Computed values

| compound | symmetry | system | theory | remark | result | experiment |
|---|---|---|---|---|---|---|
| Cs4Mn3V4O15 | R-3 | - | r²SCAN+U | - | net spin moment 0.00 μ_B/atom | - |
| zinc-blende gallium(III) arsenide | - | (001)-plane biaxial strain: -3% | r²SCAN+D3(BJ) | - | volume 21.8 Å³/atom | unstrained GaAs (F-43m): volume = 22.59 Å³/atom (diffraction) |
| B2 nickel titanium | - | - | r²SCAN | - | mass per unit volume 6.63 g cm⁻³; E_coh 5.00 eV/atom; density of states at the Fermi energy 1.23 per eV per atom | density = 6.45 g/cm³ (high-temperature phase, Nitinol, near-equiatomic) |
| tetragonal LaC2 | I4/mmm | - | PBEsol | - | mean density of states in a window of roughly ±0.2 eV centred on EF 0.327 states/eV per atom; mean Fermi speed 7.478 10⁵ m/s; shear modulus (VRH average) 36.11 GPa; isotropic Young's modulus in the Voigt–Reuss–Hill (VRH) scheme 96.89 GPa; C11 142.6 GPa; C12 93.29 GPa | - |
| Al2AsSb | P-4m2 | (001)-plane biaxial strain: -0.75% | r²SCAN | - | volume 25.9 Å³/atom | - |
| WTe2O7 | Pmn21 | - | HSE06 | - | computed minimum direct band gap 4.55 eV | - |
| BiSbS3 | R3m | atomically thin sheet, 1L | PBE+D3(BJ) | - | energy of cleavage 0.35 J m⁻² | - |
| In4Al2As5Sb | Cm | - | PBEsol | - | formation energy from the elements -0.24 eV/atom | - |
| Cs2PdSb2 | Cmcm | - | PBE | - | mass per unit volume 4.97 g cm⁻³; energy above the lowest-energy combination of other phases -58 meV/atom; E_coh 2.62 eV/atom | - |
| KO3Br | R3m | +3.6% biaxial strain in the (0001) plane | PBEsol | - | electron effective mass m* 0.70 m₀ | - |
| PbSnSe2Te | R3m | atomically thin sheet, 3-layer | r²SCAN+rVV10 | - | energy of cleavage 0.39 J m⁻² | - |
| Al2WO6 | P-31m | temperature: 300 | r²SCAN | - | r2SCAN-BTE phonon thermal conductivity at 300 K, maximised over all directions 25.39 W/(m·K); isotopically pure average lattice thermal conductivity at 300 K (r2SCAN, BTE) 22.68 W/(m·K); four-phonon contribution to the total scattering rate of heat-carrying phonons at 300 K (BTE, r2SCAN) 2 %; MFP below which phonons contribute 50% of κ_lat at 300 K (r²SCAN, BTE) 64.8 nm | - |
| Na2Ge3O7 | Cmc21 | - | HSE06 | - | computed band gap 5.00 eV | - |
| CdAg2S2 | P-3m1 | - | vdW-DF-C09 | without LO-TO splitting | highest phonon wavenumber at q = 0 (without LO–TO splitting) 264 1/cm | - |
| Mn2SiP3 | Imm2 | - | r²SCAN | - | mass per unit volume 3.26 g cm⁻³; E_coh 3.88 eV/atom; density of states at the Fermi energy 0.137 per eV per atom | - |
| ScCoBN | P4/nmm | - | r²SCAN | - | formation energy from the elements -1.16 eV/atom | - |
| B20 osmium monosilicide | - | - | revPBE | - | computed band gap 0.52 eV | band gap = 0.34 eV (direct) |
| Hf3S4 | Pm-3m | - | r²SCAN | - | formation energy from the elements -1.54 eV/atom | - |
| RuVO5 | C2/c | transition: Néel | r²SCAN linear response | - | paramagnetic Curie temperature θp from linear-response theory -572 K | - |
| SnPtS4 | P2/m | atomically thin sheet, 2-layer | PET-MAD-S 1.6+D3(BJ) (machine-learned potential) | - | energy of cleavage 0.39 J m⁻² | - |
| Na2ZnSi5 | I-42d | - | PBE | - | volume 19.3 Å³/atom | - |
| L12 zirconium trialuminide | - | - | PBE | doubtful | mean Fermi speed 7.047 10⁵ m/s | - |
| B2NP | Cm | -1.5% uniaxial strain along [010] | PBE+D3 | - | volume 9.6 Å³/atom | - |
| L12 Pd3Cu | - | - | PBE | - | formation energy from the elements -0.07 eV/atom | - |
| NiSi2 | Fm-3m | - | LDA | - | lowest zone-centre optic mode frequency (negative when imaginary) 313.2 1/cm | - |
| β-tin(II) diphosphate | - | - | HSE06 | - | computed band gap 4.45 eV | - |
| TcBe2 | P-62m | - | r²SCAN | - | volume 9.8 Å³/atom | - |
| Li4CoTiO6 | P2/m | double counting: following, kelvin: 600 | PBEsol+DMFT at 600 K, paramagnetic | - | Eg (DMFT, paramagnetic) 0.4 eV; DMFT long-time local moment along one axis in the paramagnetic state, maximum over sites 1.0 Bohr magnetons; maximum instantaneous local moment along a single axis (DMFT) 1.55 Bohr magnetons | - |
| SrMgC | Pnma | - | r²SCAN+rVV10 | - | computed band gap 0.41 eV | - |
| InTh2N2 | I4/mmm | - | PBE | - | mass per unit volume 8.67 g cm⁻³; energy above the lowest-energy combination of other phases -16 meV/atom; E_coh 6.35 eV/atom; density of states at the Fermi energy 0.32 per eV per atom | - |
| Y2C (diyttrium carbide) | R-3m | at 6 gigapascals | PBE | - | mean density of states in a window of roughly ±0.2 eV centred on EF 0.906 states/eV per atom; mean Fermi speed 2.369 10⁵ m/s | - |
| cubic perovskite rubidium magnesium fluoride | Pm-3m | - | PBEsol | - | bulk modulus B0 74 GPa | - |